{"formula": "Li2Al2SiS6", "sg": "Fdd2, #43", "xc": "r2SCAN", "ρ [g/cm³]": 2.04, "signed distance to the hull of all other phases (positive above) [meV/atom]": 43, "energy of cohesion [eV atom⁻¹]": 4.21}
{"formula": "VPd2", "sg": "Immm, #71", "xc": "optB88-vdW", "electronic density of states near the Fermi level (within about 0.2 eV) [states/eV per atom]": 0.880, "Fermi-surface average of vF [10⁵ m/s]": 3.836}
{"formula": "L10 AuCu", "sg": "P4/mmm", "xc": "PET-OMAD-S (machine-learned potential)", "second-order elastic constant C44 [GPa]": 64.80, "ν (Hill average)": 0.379, "longitudinal sound velocity vl (polycrystalline) [km s⁻¹]": 3.701, "transverse sound velocity vt of the polycrystalline aggregate [km s⁻¹]": 1.633, "Debye temperature from elastic constants [K]": 226.7}
{"formula": "Li4H3I", "sg": "Pm-3m, #221", "xc": "PBEsol", "mean electronic dielectric constant ε∞": 4.187, "n∞ (orientational average)": 2.046, "refractive index difference ne − no": 0.000}
{"formula": "strontium tellurate", "sg": "P2/c, #13", "xc": "a calculation of effective masses (r2SCAN on HSE06's structure, without spin-orbit coupling)", "hole effective mass in the lightest direction [m_0]": 1.43, "largest principal effective mass of holes [m_0]": 9.57, "separation ΔE between the top valence band and the next lower band at the hole band edge [eV]": 0.17, "smallest splitting between the lowest and next conduction bands near the conduction band minimum [eV]": 1.98, "smallest energy separation to the next band among states near the valence band maximum [eV]": 0.01}
{"formula": "cubic calcium fluoride", "xc": "PBEsol", "hole conductivity effective mass (directional harmonic mean) [m_0]": 1.901, "G_Hill [GPa]": 42.11, "Hill Young's modulus EH [GPa]": 108.8, "second-order elastic constant C11 [GPa]": 166.0, "second-order elastic constant C12 [GPa]": 48.18, "experiment": "shear modulus = 42.58 GPa (fluorite, 298 K, Hill average of single-crystal constants, pulse ultrasonic), Young's modulus = 110 GPa, C11 = 164 GPa (single crystal, 300 K), C12 = 45 GPa (cubic, single crystal, 298 K)"}
{"formula": "RbMnSb", "sg": "P4/nmm, #129", "xc": "r2SCAN", "separation ΔE between the top valence band and the next lower band at the hole band edge [eV]": 0.00, "smallest splitting between the lowest and next conduction bands near the conduction band minimum [eV]": 0.00, "smallest energy separation to the next band among states near the valence band maximum [eV]": 0.00}
{"formula": "In2AlN3", "sg": "P-3m1, #164", "xc": "r2SCAN", "volume [Å3/atom]": 11}
{"formula": "SbBiSeTe2", "case": "sheet, two layers, turned 180°, Te over Te", "xc": "PBEsol+D3", "bilayer E_bind per unit area [J/m2]": 0.231}
{"formula": "PdSiGe", "sg": "I-4m2", "xc": "rVV10", "electronic density of states near the Fermi level (within about 0.2 eV) [states/eV per atom]": 0.541, "Fermi-surface average of vF [10⁵ m/s]": 7.077}
{"formula": "InNb2S4", "sg": "R-3m, #166", "xc": "r2SCAN+rVV10", "formation energy [eV atom⁻¹]": -1.1}
{"formula": "Sb4S3Te3", "sg": "Cm", "case": "sheet, 1 layer", "xc": "PET-OMat-S+D3(BJ) (machine-learned potential)", "energy of cleavage [J/m2]": 0.4}
{"formula": "FrCuF3", "sg": "C2/c, #15", "xc": "r2SCAN", "remark": "the magnetic order is undecided", "highest magnetic moment on any atom [μ_B]": 0.75, "saturation magnetisation μ_0M_s [T]": 0.12, "energy change from FM to the most stable non-FM ordering [meV per magnetic atom]": 0.0}
{"formula": "Li2TcBr6", "sg": "C2/m, #12", "xc": "r2SCAN+rVV10", "formation energy [eV atom⁻¹]": -1.1}
{"formula": "K3NaAu2P2", "sg": "Pm, #6", "xc": "r2SCAN+rVV10", "formation energy [eV atom⁻¹]": -0.5}
{"formula": "L10 PdZn", "xc": "r2SCAN", "unscreened plasma frequency ωp from the r²SCAN functional [eV]": 7.43, "r2SCAN square-wire resistivity ρ (w = 8 nm, T = 300 K) [micro-ohm cm]": 12.1, "Ziman resistivity ρe-ph at T = 77 K (r²SCAN) [micro-ohm cm]": 0.71, "r2SCAN relative temperature coefficient of the electron-phonon resistivity, d(ln ρ)/dT, at 300 K [% per K]": 0.35, "τ_Drude(300 K) [fs]": 22.8, "resistivity anisotropy ρ_max/ρ_min (r2SCAN)": 1.85}
{"formula": "Co2NiBe3", "sg": "P4/nmm", "xc": "r2SCAN", "volume [Å3/atom]": 9}
{"formula": "TlI-type tin monosulfide", "xc": "HSE06", "computed smallest direct band-gap energy Eg,dir [eV]": 1.03, "experiment": "SnS (orthorhombic, Pnma): smallest direct gap = 1.3 eV (approximate)"}
{"formula": "LaAg2In", "sg": "Fm-3m", "xc": "r2SCAN", "formation energy [eV atom⁻¹]": -0.4}
{"formula": "TiMo2", "sg": "P-3m1, #164", "xc": "MACE-MPA-0 (machine-learned potential)", "second-order elastic constant C44 [GPa]": 99.24, "ν (Hill average)": 0.343, "longitudinal sound velocity vl (polycrystalline) [km s⁻¹]": 6.066, "transverse sound velocity vt of the polycrystalline aggregate [km s⁻¹]": 2.963, "Debye temperature from elastic constants [K]": 394.5}
{"formula": "indium phosphide", "case": "-1.5% uniaxial strain along [001]", "xc": "PBEsol", "hole conductivity effective mass (directional harmonic mean) [m_0]": 0.107, "G_Hill [GPa]": 32.21, "Hill Young's modulus EH [GPa]": 83.50, "strain energy [meV/atom]": 1.060, "stress along the uniaxial loading direction (positive for tension) [GPa]": -0.853, "experiment": "unstrained InP (F-43m): hole mass = 0.64 m_e, Young's modulus = 89 GPa; unstrained InP (zincblende, F-43m): shear modulus = 36.5 GPa (isotropic polycrystal average)"}
{"formula": "Li4SeS", "sg": "R-3m, #166", "case": "1 + 1 superlattice", "xc": "PBE", "Debye temperature from elastic constants [K]": 457.4}
{"formula": "body-centered cubic silver", "xc": "LDA", "computed electronic band gap [eV]": 0.0, "experiment": "Ag (Fm-3m): band gap = 0 eV (a metal, no gap)"}
{"formula": "Li2TiNiAl4", "sg": "P4/mmm, #123", "xc": "PBE", "magnetization M [Bohr magnetons per atom]": 0.0}
{"formula": "TlCuMn2Te3", "sg": "Amm2, #38", "xc": "r2SCAN+rVV10", "ρ [g/cm³]": 6.68, "signed distance to the hull of all other phases (positive above) [meV/atom]": 97, "energy of cohesion [eV atom⁻¹]": 3.30}
{"formula": "Ag4PbP10", "sg": "R3m, #160", "xc": "r2SCAN", "proportion of the phonon thermal conductivity due to interband tunnelling at 300 K in r2SCAN [%]": 5, "mean phonon Γ/ω (r2SCAN, 300 K) [%]": 1.8, "κL along the highest-κ direction at 300 K (r2SCAN, BTE) [W/mK]": 2.21, "thermal-conductivity-weighted median phonon mean free path at 300 K from r2SCAN BTE calculations [nm]": 49.5, "isotopically pure average lattice thermal conductivity at 300 K (r2SCAN, BTE) [W/mK]": 1.92, "four-phonon (4ph) share of scattering among the phonons responsible for heat transport at 300 K from the Peierls–Boltzmann equation in r2SCAN [%]": 17}
{"formula": "Pb2CdF6", "sg": "P-3m1", "xc": "r2SCAN", "ρ [g/cm³]": 7.45, "signed distance to the hull of all other phases (positive above) [meV/atom]": 19, "energy of cohesion [eV atom⁻¹]": 3.85}
{"formula": "rock-salt CsH", "sg": "Fm-3m", "xc": "PBEsol", "ν (Hill average)": 0.205, "longitudinal sound velocity vl (polycrystalline) [km s⁻¹]": 2.366, "transverse sound velocity vt of the polycrystalline aggregate [km s⁻¹]": 1.442, "Debye temperature from elastic constants [K]": 151.5}
{"formula": "Tc2Pd4N", "sg": "R-3m, #166", "xc": "r2SCAN", "volume [Å3/atom]": 13}
{"formula": "Cs2Ge2O3", "sg": "R-3m, #166", "xc": "HSE06", "computed smallest direct band-gap energy Eg,dir [eV]": 1.90}
{"formula": "YCI", "sg": "C2/m, #12", "case": "freestanding sheet, 2 layers", "xc": "optB88-vdW", "energy of cleavage [J/m2]": 0.3}
{"formula": "KPt2", "sg": "Fd-3m, #227", "case": "(111) facet", "xc": "PBE", "vacuum work function [eV]": 2.6}